Calculated properties

α-V2O5 [Pmmn] by HSEsol -> V/N 12.7 Å³/atom; vs experiment: volume = 12.65 Å³/atom (diffraction)
LaTa3O9 [Pnma] by r²SCAN -> V/N 12.2 Å³/atom; vs experiment: volume = 12.11 Å³/atom (diffraction)
Sn$_3$TaSe$_8$ [#10] by r2SCAN+rVV10 -> V/N 25.8 Å³/atom
Li7Ho8CuO16 [Pm] by r²SCAN -> V/N 12.2 Å³/atom
TiNiAl6 [C2/m], at 10 GPa by EAM (force field) (remark: doubtful: it relaxed to a cell whose proportions differ from the given one's by over 8%) -> V/N 14.7 Å³/atom
Ga$_4$AgBa$_2$Ge$_3$ [#115] by r²SCAN -> V/N 23.0 Å³/atom
La4Pd5Pt2 [P2/m] by r²SCAN -> V/N 22.5 Å³/atom
Cu$_4$IrTi [#216] by PET-OMat-S (machine-learned potential) -> V/N 12.8 Å³/atom